Computed values

Co₃O₄(110) (Fd-3m) on LiCoO₂(10-14) (R-3m), lattice match 2 by r2SCAN+rVV10 => work of separation 1.55 J/m², shortest interfacial contact distance 1.85 Å, interfacial dipole shift 0.832 eV
P4/nmm PrOI(001) on Pc Ag2ZnSiS4(010) by r2SCAN+rVV10 with HSE06 band edges (remark: 4f levels left out) => E_v(PrOI) - E_v(Ag₂ZnSiS₄) -0.236 eV, E_c(PrOI) - E_c(Ag₂ZnSiS₄) 1.10 eV
M'-TaLuO₄ by DFT-r2SCAN => lowest zone-centre optic mode frequency (negative when imaginary) 93.23 cm-1, average high-frequency dielectric constant 4.403, orientationally averaged refractive index in the long-wavelength limit 2.098; vs experiment: electronic permittivity 4.18 (M'-type fergusonite, P2/a, ceramic, 300 K, infrared reflectivity fit)
monoclinic VMnSiO₅ [Cc] by DFT-HSE06 => calculated smallest direct band-gap energy E_g,dir 2.54 eV, crystallographic density D_x 3.84 g/cm3, decomposition energy (negative if stable) 60 meV/atom